First-principles data

Formula	Space group	System	Functional	Remark	Result	experimental value
alpha-V2O5	Pmmn, no. 59	+4.5% uniaxial strain along [010], other dimensions held	PBE0	doubtful: it relaxed to a cell whose proportions differ from the given one's by over 8%	calculated minimum vertical band gap 4.774 eV; uniaxial tensile stress (negative in compression) 7.517 GPa	unstrained V2O5 (Pmmn): smallest direct gap 2.3 eV (powder, diffuse reflectance)
BaCu intermetallic	P6_3/mmc, no. 194	spin-orbit: if heavy	r2SCAN	-	α²F-weighted log-average phonon energy from r2SCAN, including any correction for SOC 8.5 meV; electron–phonon coupling constant times mean square phonon energy 20 meV²	-
calcium zinc germanide (CaZn2Ge2)	C2/m, no. 12	-	PBEsol	-	lowest zone-center optical phonon frequency (negative if imaginary) 26.66 1/cm; electron-phonon mass enhancement parameter λ 0.357; electron MFP at 300 K 10.32 nm	-
CaYPt2 intermetallic	P4/mmm, no. 123	neutral Y-on-Pt antisite (YPt), 32-atom cell, from the pure elements	BEEF-vdW	doubtful: it includes the strain energy of another functional's geometry	formation enthalpy 3.44 eV	-